MgGeAs2 (space group I-42d), (110) surface | r²SCAN+rVV10 | valence band maximum below the vacuum level 5.44 eV
Ca4Nb2O9 (space group P21/c), (10-1) surface, ending in O over CaO2, from the bulk band edges | HSE06 | valence band maximum below the vacuum level 7.81 eV
wurtzite OZn (space group P6_3mc), (10-10) face | r²SCAN+U | valence band maximum below the vacuum level 5.87 eV; vs measured: surface ionisation energy 7.82 eV ((10-10) face)
Ge2O6Ti (space group C2/c), (11-1) face, O-terminated, with Ge beneath, from the bulk band edges | r²SCAN | valence band maximum below the vacuum level 8.53 eV
AlBInP3 (space group Imm2), (010) face, 3.7-Å-thick slab | TASK | valence band maximum below the vacuum level 4.94 eV
Be2MgSe3 (space group Cmc2_1), (100) face | r²SCAN | valence band maximum below the vacuum level 6.67 eV
Cu3VTe3Se (space group R3m), (0001) surface, ending in V over 3 Te, from the bulk band edges | HSE06 | valence band maximum below the vacuum level 4.10 eV
BaMnO4Rb (space group Pnma), (001) face, Ba-terminated, with 2 O beneath, from the bulk band edges | HSE06 | valence band maximum below the vacuum level 4.61 eV
BaF7Nb (space group P2_1/m), (001) face, F-terminated, with F beneath, from the bulk band edges | r²SCAN | valence band maximum below the vacuum level 9.80 eV
Ba2BrP7 (space group P2_1/m), (100) face, Ba-terminated, with Br beneath, from the bulk band edges | HSE06 | valence band maximum below the vacuum level 4.20 eV
Ag2GaInSe2Te2 (space group C2), (11-1) face, Te-terminated, with In beneath, from the bulk band edges | HSE06 | valence band maximum below the vacuum level 5.70 eV
F6HfRb2 (space group P-3m1), (01-11) face, terminated by 2 F, with F beneath, from the bulk band edges | r²SCAN | valence band maximum below the vacuum level 9.35 eV